Computed values

At the HSE level, monoclinic TaEu2CeO6 [No. 14] shows a largest magnitude of the magnetisation integrated over one Eu-centred atomic sphere of 6.74 Bohr magnetons and a largest magnitude of the magnetisation integrated over one Ce-centred atomic sphere of 0.94 Bohr magnetons. According to r²SCAN+rVV10 with HSE06 band edges, the tetragonal niobium phosphide (103)/orthorhombic thorium diselenide (001) interface (remark: this method failed a lab check: a barrier's change between two metals on one substrate) has an n-type Schottky barrier height of 0.716 eV and a p-type Schottky barrier height of 0.335 eV. At the r²SCAN level, monoclinic CsSbO2 [No. 15] shows an elastic stiffness C11 of 37.9 GPa, an elastic stiffness C12 of 15.9 GPa, an elastic stiffness C13 of 27.5 GPa, an elastic stiffness C22 of 20.5 GPa, an elastic stiffness C23 of 19.9 GPa and an elastic stiffness C33 of 79.5 GPa. At the r²SCAN level, CaLaPdGa [F-43m] shows a small-sphere absorption in water over the 400–700 nm range of 23 μm²/μm³ and a small-sphere absorption in water over the 700–1350 nm range of 10 μm²/μm³. At the SevenNet-0+D3(BJ) (machine-learned potential) level, rhombohedral CdThNAs [No. 166] (+0.75% [11-20] uniaxial strain) shows an atomic volume of 20 A^3/atom. At the r²SCAN with HSE06 band edges level, V on Mg's site in MgCN2 [R-3m] shows a transition level ε(+2/+1) measured from the VBM of 0.37 eV, a transition level ε(+2/+1) measured down from the CBM of 4.71 eV, a transition level ε(+1/0) measured from the VBM of 1.94 eV, a transition level ε(+1/0) measured down from the CBM of 3.15 eV, a transition level ε(0/−3) measured from the VBM of 4.46 eV and a transition level ε(0/−3) measured down from the CBM of 0.62 eV. At the r²SCAN with spin–orbit coupling level, electron carriers in monoclinic silver monofluorophosphate [No. 15] shows a (S²σ/τ)_max at T = 300 K of 2.9 ×10¹⁰ W/(m K² s), a (S²σ/τ)_max at T = 600 K of 7.7 ×10¹⁰ W/(m K² s) and a (S²σ/τ)_max at T = 900 K of 13 ×10¹⁰ W/(m K² s). At the r²SCAN+rVV10 level, monoclinic CdLi2Cs2Cl6 [No. 12] shows a hull distance of 61 meV per atom, an E_coh of 3.26 eV/atom and a density of 3.23 g/cm3. According to HSE, rhombohedral WTa3Se8 [No. 166] has a computed energy band gap of 0.0 eV. At the r²SCAN+rVV10 level, rhombohedral La2SI2 [No. 166] shows a heat of formation of -2.0 eV/atom. According to HSE06 with spin–orbit coupling, electrons in TaS5 [P21/m] has a (S²σ/τ)_max at T = 300 K of 0.80 ×10¹⁰ W/(m K² s), a (S²σ/τ)_max at T = 600 K of 2.4 ×10¹⁰ W/(m K² s) and a (S²σ/τ)_max at T = 900 K of 3.7 ×10¹⁰ W/(m K² s). According to r²SCAN, the (201) surface of CuMg2O3 [C2/m] (ending in O over CuMg2O) has an on-site magnetic moment μ of the outermost Cu atoms of 0.57 Bohr magnetons. At the r²SCAN level, orthorhombic Th3Ba4O10 [No. 61] shows a density of 7.23 g/cm3, an energy relative to the most stable decomposition products of 17 meV per atom and an E_coh of 6.72 eV/atom. According to r²SCAN, pyrochlore-type TcPbO3 (remark: metallic, and in good metals electrons carry most of the heat) has a K/μ of 2.10, a longitudinal sound velocity v_L of 5.62 km s⁻¹, a S-wave velocity V_S of 3.03 km s⁻¹, an average sound speed v_avg of 3.38 km s⁻¹, a Debye temp. of 419 K and a lower limit of lattice thermal conductivity of 1.1 W m-1 K-1. At the r²SCAN+rVV10 level, hole self-trapping in cubic ordered Mg0.75Zn0.25Te [No. 215] (remark: no self-trapped carrier was found) shows a polaron stabilization energy of 0.00 eV. At the r²SCAN level, xenotime-type lutetium arsenate shows a bulk modulus B_0 of 151 GPa. At the r²SCAN-L level, cubic Pb3Ca [No. 221] shows a density of states within about 0.4 eV of the Fermi energy of 0.453 states/eV per atom. According to r²SCAN with HSE06's shift, glassy SiTeSe (atomic ratio Si:Te:Se = 38:21:41) (remark: a learned potential made the glass) has a real part of the refractive index at 1550 nm of 2.383. At the r²SCAN+rVV10 level, C18H22CuN4O8S2 [P-1] shows an elastic stiffness C24 of 3.6 GPa, an elastic stiffness C25 of -1.8 GPa, an elastic stiffness C26 of 4.3 GPa, an elastic stiffness C34 of -0.1 GPa, an elastic stiffness C35 of -6.8 GPa and an elastic stiffness C36 of 5.1 GPa. At the r²SCAN+rVV10 level, the orthorhombic magnesium silicon nitride (010)/cubic rubidium sulfide (111) interface shows a separation work of 0.506 J/m², a shortest distance across the interface of 2.45 Å and a potential step due to the interface dipole of 2.48 eV. According to GGA-PBEsol, orthorhombic Ni2FeMn [No. 47] (remark: not the ground state) has a net magnetization of 1.2 μB per atom. At the r²SCAN+rVV10 level, the cubic rhodium silicide (100)/L12 trinickel silicide (100) interface shows a separation work of 4.93 J/m², a shortest distance across the interface of 2.24 Å and a work function difference (RhSi minus Ni3Si) of -0.391 eV. According to r²SCAN, Ba2VN3 [Cmce] has a DOS effective mass m_d* of the conduction band of 1.1 m_e, a N_c at 300 K of 2.7e+19 per cm³, a ΔE to next CB of 0.05 eV, a hole mass of 1.8 m_e, a density of states effective mass of holes of 1.7 m_e and a 300 K effective density of valence-band states N_V of 5.7e+19 per cm³. At the r²SCAN level, hexagonal Ti4SiN3 [No. 194] (anion: N) shows a reaction energy for hydrolysis to NH3 of -1.24 eV per H₂O. At the r²SCAN+U level, monoclinic FeSbO2F2 [No. 15] shows an upper limit of the phonon spectrum of 734 cm⁻¹, an average phonon frequency of 308 cm⁻¹, a Debye temperature from the mean lattice vibrational frequency of 591 K, a width of the largest phonon bandgap of 0 cm⁻¹, a zero-point energy (ZPE) of 57.3 meV per atom and a c_V(298 K) of 0.492 J g⁻¹ K⁻¹. According to r²SCAN+rVV10, monoclinic Ga2Zn2Se5 [No. 6] (treated as non-magnetic) has a density of 5.33 g/cm3 and an E_coh of 3.26 eV/atom. At the r²SCAN level, orthorhombic ZnBa2F6 [No. 64] shows a hull distance of 0.0 meV per atom, an E_coh of 4.87 eV/atom and a density of 5.56 g/cm3. According to r²SCAN, trigonal GaMoGe [No. 153] has an interband ε_2 averaged over 800–2500 nm of 17. According to r²SCAN+rVV10, Tl2PaI4Br2 [C2/m] has a splitting between the top valence band and the next same-spin band of 1.59 eV and an energy separation between the spin-up and spin-down valence-band maxima of 1.61 eV. According to r²SCAN+rVV10, rhombohedral Np3LaK4Te8 [No. 166] has a hull distance of 0.0 meV per atom, an E_coh of 4.18 eV/atom, a density of 5.66 g/cm3 and an energy of formation including the spin-orbit interaction of -1.467 eV/atom. At the r²SCAN level, trigonal Ga4NSb3 [No. 156] shows a density of 5.585 g/cm3, an average nearest-neighbor distance of 2.397 Å, an a-axis lattice constant of 4.096 Å, a length of lattice vector c of 13.47 Å and a Sb-site bond length averaged over the 4 nearest neighbours of 2.604 Å. At the r²SCAN level, trigonal barium manganese arsenide [No. 164] shows a maximum local moment m_max of 4.09 Bohr magnetons, a net magnetization of 0.00 T and a ferromagnetic stabilization energy relative to the lowest competing magnetic order of -268 meV per magnetic atom. Experiment gives BaMn2As2 (tetragonal ThCr2Si2-type, I4/mmm) an ordered moment of 3.88 μB (for Mn, 10 K, neutron powder diffraction).